Crystal  Space group  Case  Theory  Calculated band gap [eV]  observed
K2SeCl4  I4/mmm  on the lattice of K2TeCl4  LAK  2.50  -
Pd2Cd  P63/mmc  -  HSEsol  0.00  -
tetragonal SrCuO₂  -  [110]–[001] shear strain: +4.5%  vdW-DF-cx  0.00  unstrained SrCuO2 (phase not stated): optical gap 1.8 eV
SrCdAsI  R-3m  -  HSE06 hybrid DFT  1.42  -
Ga₇P₆Sb  Cm, no. 8  cell parameters taken from In₇P₆Sb  DFT (PBEsol)  0.00  -
V₃Mo₂  R-3m, no. 166  uniaxial [0001] strain of -0.75%  TM  0.00  -
ordered GaSb₀.₅P₀.₅  P-4m2, no. 115  -  HSE06 hybrid DFT  0.86  -
Lu₂MnCo₂  Immm, no. 71  -  r2SCAN meta-GGA  0.00  -
BePo  F-43m  -  HSE06+D3  2.07  -
Ag₃In  I4/mmm, no. 139  -  BLYP  0.00  -
geikielite (magnesium titanium trioxide)  -  biaxial ε∥ = +1%, (11-20) plane  DFT (PBEsol)  3.57  unstrained MgTiO3 (geikielite, R-3): band gap 3.7 eV
AgAlS2  P3m1  +0.5% biaxial strain in the (10-10) plane  r2SCAN meta-GGA  2.25  unstrained AgAlS2 (I-42d): band gap 3.13 eV (single crystal, room-temperature gap)